Computed values

## Pd6HfSn (No. 225)
LDA results
v_L (polycrystal): 5.058 km s⁻¹
S-wave velocity of the polycrystalline material: 2.627 km s⁻¹
Θ_D (elastic): 353.7 K

## CuAsS2 (Pnma)
r2SCAN+rVV10 results
modulus of rigidity (G): 30.8 GPa
modulus of elasticity: 75.5 GPa
Poisson's ratio ν: 0.23
ρ: 4.45 g/cm^3
bulk modulus under hydrostatic loading: 44.0 GPa
elastic anisotropy (universal index): 0.57

## orthorhombic MnNiGe, double counting: fixed, kelvin: 600
r2SCAN+DMFT at 600 K with a fixed double counting results
magnetic-ion share of the DMFT DOS at the gap edge where that share is smaller (0 if gapless or if a wide band sets the gap): 0.00 %

## CsHf2(AsO4)3 (No. 167)
r2SCAN results
magnitude of C_Q(Hf): 528 MHz
highest ν_NQR(Hf): 113 MHz
electric field gradient V_zz at As: -2.01 ×10²¹ V/m²
(V_xx − V_yy)/V_zz at the As site: 0.23
magnitude of C_Q(As): 15.1 MHz
highest ν_NQR(As): 7.62 MHz

## Ti2TcRu (No. 225)
r2SCAN results
V/N: 14.6 Å^3/atom

## LaMgAg (No. 187)
r2SCAN results
D(E_F): 0.60 per eV per atom

## Pb2TcBr8 (C2/m)
r2SCAN+rVV10 shifted to the HSE06 gap results
computed offset of the absorption onset above the band gap: 0.01 eV
lowest photon energy with direct absorption coefficient α_dir ≥ 10 μm⁻¹: 2.26 eV
absorption coefficient at 589 nm from direct transitions: 0.00 per μm
theoretical maximum power conversion efficiency of a 0.5 μm thick solar cell from direct absorption: 17.7 %

## SrCaAu2As2 (P-6m2)
G0W0@HSE06 with spin-orbit coupling results
classification margin from one-shot GW: 0.16 eV

## Li2Se(110) (Fm-3m) on LiAlGe(110) (F-43m), fit 2
r2SCAN+rVV10 results
ideal work of separation (W_sep): 0.456 J m⁻²
smallest cross-interface atomic separation: 2.55 angstrom
interface dipole potential step ΔV: -0.790 eV

## Mg7ZnSn4 (No. 215), lattice fixed to that of Mg7ZnGe4
PBEsol results
lowest zone-center optical phonon frequency (negative if imaginary): 38.35 cm-1

## Mg2NiIr3Si4 (No. 115)
r2SCAN results
ΔH_f: -0.66 eV per atom

## Cr2VSe4 (No. 12), at T = 300 K
r2SCAN results
intragrain lattice thermal conductivity along a for a grain size of 100 nm: 4.5 W/(m K)
lattice contribution to the thermal conductivity along b within one grain of size 100 nm: 7.2 W/(m K)
κ_L ∥ c (within one 100 nm grain): 5.3 W/(m K)

## YCu2ScS4 (P2/m), (100) surface
r2SCAN results
surface ionization energy: 5.22 eV

## α′-gallium(III) sulfide (No. 9)
r2SCAN results
V/N: 22.0 Å^3/atom
measured: volume = 21.34 Å³/atom (294 K, diffraction)

## Ba3CeCrS6 (No. 167)
r2SCAN+rVV10 results
V/N: 26.0 Å^3/atom

## TiAl3(112) (I4/mmm) on ZnSiN2(010) (Pna2_1)
r2SCAN+rVV10 results
smallest cross-interface atomic separation: 1.96 angstrom
interface dipole potential step ΔV: -0.0700 eV

## YAlGeO5 (No. 55), (100) slab, terminated by half a layer of Al2O2 over 2 O, from the bulk band edges
r2SCAN results
surface EA: 1.68 eV

## PdPt14Sb (No. 65)
r2SCAN results
small-sphere absorption in water over the 400–700 nm range: 14 μm²/μm³
small-sphere absorption in water over the 700–1350 nm range: 2.2 μm²/μm³

## RaGa2Te4 (No. 97)
r2SCAN+rVV10 results
tellurium 5p band centre (filled states only, valence band top at zero): -1.66 eV

## MgBeS2 (No. 122), beryllium-site vacancy
r2SCAN with HSE06 band edges results
remark: further charges may be stable
emission FWHM at 300 K for electron capture in charge state -1: 0.43 eV

## VCoGe (No. 216)
r2SCAN results
single-crystal elastic constant C11: 321 GPa
single-crystal elastic constant C12: 130 GPa
single-crystal elastic constant C44: 103 GPa

## Mg2HfRh3 (No. 123)
r2SCAN results
partial DOS of Hf 5d states at E_F per eV and Hf atom: 0.28
partial DOS of Rh 4d states at E_F per eV and Rh atom: 0.32

## MgCN2 (R-3m)
DD-r2SCANH results
lowest direct band-to-band transition energy minus band gap in DD-r2SCANH: 0.70 eV

## YPtAuZn (No. 160)
r2SCAN results
small-sphere absorption in water over the 400–700 nm range: 24 μm²/μm³
small-sphere absorption in water over the 700–1350 nm range: 4.7 μm²/μm³